| Crystal | Symmetry | System | Functional | Remark | Result | expt. |
|---|---|---|---|---|---|---|
| LaY7O12 | No. 15 | Mg substitutional on Y, crystallographic site 4b, atomic coordinates (0, 0.5, 0) | r²SCAN with HSE06 band edges | - | emission FWHM at 300 K for electron capture in charge state 0 0.66 eV | - |
| BaSr2Al2P4 | C2/m | - | r²SCAN+rVV10 | - | formation energy relative to the convex hull 120 meV per atom; cohesive energy E_c 4.16 eV per atom; crystallographic density D_x 3.33 g/cm^3 | - |
| AuRu2O3F6 | No. 8 | - | r²SCAN | - | energy separation between the spin-up and spin-down valence band maxima 0.11 eV; width of the fully spin-polarized energy window above the CBM 0.45 eV | - |
| La6AgAu5 | No. 71 | - | r²SCAN | - | reflectivity (450 nm) 49 %; reflectivity (550 nm) 69 %; reflectivity (633 nm) 57 %; reflectivity (650 nm) 56 % | - |
| Ni3Sn4 | C2/m | - | B3LYP | - | ΔH_f -0.10 eV per atom | formation enthalpy -168 kJ/mol |
| KPt2S3 | No. 166 | - | r²SCAN | - | compression modulus 37 GPa | - |
| Y2Pd3Zn5 | No. 15 | - | r²SCAN | - | average Bader charge of Y 1.72 e; average Bader charge of Pd -1.02 e; average Bader charge of Zn -0.07 e | - |
| GdFe2B2(1 0 0) surface | No. 139 | film 7.2 angstroms in thickness | HSE06 | doubtful: it includes the strain energy of another functional's geometry | surface energy 1.67 J/m2 | - |
| RbKMoS4 | No. 11 | - | r²SCAN+rVV10 | - | Rb 4p electron count per atom (filled states) 6.0; centre of gravity of the occupied Rb 4p states with respect to the top of the valence band -9.95 eV; K 3p electron count per atom (filled states) 6.0; centre of gravity of the occupied K 3p states with respect to the top of the valence band -12.79 eV; Mo 4d electron count per atom (filled states) 4.9; S 3p electron count per atom (filled states) 4.6 | - |
| Mg2Pd2Pt4P | No. 139 | - | r²SCAN | - | ρ × λ (worst axis) 17.3 ×10⁻¹⁶ Ω m² | - |
| BiAlSe2 | No. 166 | - | r²SCAN+rVV10 | - | average Bader charge of Bi 0.42 e; average Bader charge of Al 2.25 e; average Bader charge of Se -1.34 e | - |
| Ba5LaS6 | C2/m | - | r²SCAN+rVV10 | - | ΔH_f -2.43 eV per atom | - |
| PdTeO4 | No. 60 | - | r²SCAN | - | magnitude of the spin contribution to the palladium magnetic moment in the presence of SOC 1.17 Bohr magnetons | - |
| Co2MnGa0.75Sb0.25 | No. 225 | chemically disordered alloy | r²SCAN | - | average sphere-integrated spin moment magnitude per Co atom 0.97 Bohr magnetons; average sphere-integrated spin moment magnitude per Mn atom 3.11 Bohr magnetons; average sphere-integrated spin moment magnitude per Ga atom 0.07 Bohr magnetons | - |
| rock salt-structured NbC (001)–Bi (0001) interface | - | - | r²SCAN+rVV10 | - | ideal work of separation 0.68 J/m2; work of adhesion (limited to the metal's work of cohesion) 0.62 J/m2; Young's contact angle 0 degrees; interfacial distance 2.91 Å | - |
| corundum-type In2S3 | - | - | HSE06 | - | ε_inf 7.48; refractive index (RI) 2.73; optical anisotropy Δn 0.023; below-gap reflectance 0.216; electronic polarizability volume 18.2 Å³ per formula unit | In2S3 (β, I41/amd): electronic permittivity 6.5 (300 K, n-type); In2S3 (γ, P-3m1): refractive index 3.06 (300 K, As-doped) |
| Fe2VBr8 | C2/m | - | r²SCAN+U+rVV10 shifted to the HSE06 gap | - | calculated absorption onset relative to the band gap 0.30 eV; direct optical absorption onset E_onset at 10 μm⁻¹ 2.32 eV; absorption coefficient at 589 nm from direct transitions 0.081 per μm; ideal solar conversion efficiency of a 0.5 micron thick PV cell without phonon-assisted absorption 14.0 % | - |
| C16H8Cl2Cu2N4O2 | P-1 | - | r²SCAN+SOC | The undoped crystal's own electrons and holes change the coefficient by 10 μV/K or more up to 10¹⁹ per cm³ at 300 K, up to 10²⁰ at 600 K and up to 10²¹ at 900 K, and the second set's often at heavier doping and lower temperature too. Those values hang on the gap, and on giving electrons and holes the same relaxation time. r2SCAN usually makes a gap too narrow. HSE06 gives these bands a gap of 0.80 eV; The holes are so heavy that they may hop rather than move in bands, which the calculation assumes | Seebeck coefficient along the maximum-conductivity direction at zero doping and T = 300 K 146 μV K⁻¹; Seebeck coefficient along the maximum-conductivity direction at zero doping and T = 600 K 186 μV K⁻¹; Seebeck coefficient along the maximum-conductivity direction at zero doping and T = 900 K 195 μV K⁻¹; 300 K undoped thermopower along the axis of second-highest σ -435 μV K⁻¹; 600 K undoped thermopower along the axis of second-highest σ -252 μV K⁻¹; 900 K undoped thermopower along the axis of second-highest σ -175 μV K⁻¹ | - |
| Ni2RhPtSi2 | P4mm | - | r²SCAN | - | principal component of the electric field gradient at the nickel site 1.89 ×10²¹ V/m²; EFG asymmetry parameter η at the Ni site 0.55; Ni quadrupolar coupling constant C_Q (absolute value) 7.39 MHz; highest Ni NQR frequency 3.88 MHz; principal component of the electric field gradient at the rhodium site -3.87 ×10²¹ V/m²; EFG asymmetry parameter η at the Rh site 0.00 | - |
| Rb2WBr2F4 | I4/mmm | - | r²SCAN+U+rVV10 | - | ΔH_f -2.41 eV per atom | - |
| Li2CrOsO6 | No. 14 | - | r²SCAN | - | largest local spin moment inside an integration sphere 2.03 Bohr magnetons; splitting between spin-up and spin-down bands averaged over the top 1 eV of filled states 0.038 eV; mean spin-splitting energy over the first 1 eV of the unoccupied bands 0.043 eV; maximal spin polarization P of the charge current 18 %; relative energy of the lowest-lying non-altermagnetic spin structure (lowest altermagnet taken as zero) 4.9 meV per magnetic atom | - |
| Zr3S4Te2 | No. 156 | - | r²SCAN+D3(BJ) | - | softest optical mode frequency at q = 0 (negative if unstable) 20.45 cm⁻¹ | - |
| CaCdSnO4 | Imma | - | r²SCAN | - | V/N 14.4 Å³ per atom | - |
| K3Na2LiPoO6 | No. 9 | - | r²SCAN | - | calculated E_g^dir 2.04 eV; calculated energy gap including spin-orbit interaction 2.05 eV | - |